Calculated properties

| Formula | Symmetry | measured | Theory | Result |
|---|---|---|---|---|
| tetragonal TlInSe2 | I4/mcm | smallest direct gap 1.36 eV (TlSe type, single crystal, forbidden direct transition, extrapolated to zero pressure, optical absorption), band gap 1.12 eV (thermal gap from electrical transport) | GW (G0W0 from r²SCAN) | calculated least direct gap 1.55 eV; quasiparticle weight at valence top 0.77; quasiparticle weight at conduction bottom 0.81; calculated band gap with spin-orbit coupling 1.33 eV; calculated least direct gap with spin-orbit coupling 1.33 eV |
| KAu(SO4)2 | P-1 | - | hybrid DFT (HSE06) | calculated least direct gap 3.60 eV; calculated band gap with spin-orbit coupling 3.50 eV; calculated least direct gap with spin-orbit coupling 3.67 eV |
| CaAl2O4 | P21/c | - | hybrid DFT (HSE06) | calculated least direct gap 6.30 eV |
| cesium strontium magnesium fluoride Cs4SrMg3F12 | R-3m | - | hybrid DFT (HSE06) | calculated least direct gap 8.96 eV; calculated band gap with spin-orbit coupling 8.97 eV |
| AcMgON | Pca21 | - | hybrid DFT (HSE06) | calculated least direct gap 2.14 eV; calculated band gap with spin-orbit coupling 1.93 eV; calculated least direct gap with spin-orbit coupling 1.95 eV |
| defect chalcopyrite ZnGa2S4 | - | - | hybrid DFT (HSE06) | calculated least direct gap 3.59 eV; calculated band gap with spin-orbit coupling 3.56 eV |
| RaCm2F8 | C2/m | - | hybrid DFT (HSE06) | calculated least direct gap 7.03 eV; calculated band gap with spin-orbit coupling 6.10 eV |
| Cs2PuI2Cl4 | I4/mmm | - | r²SCAN+rVV10 | calculated least direct gap 0.75 eV; calculated band gap with spin-orbit coupling 0.58 eV |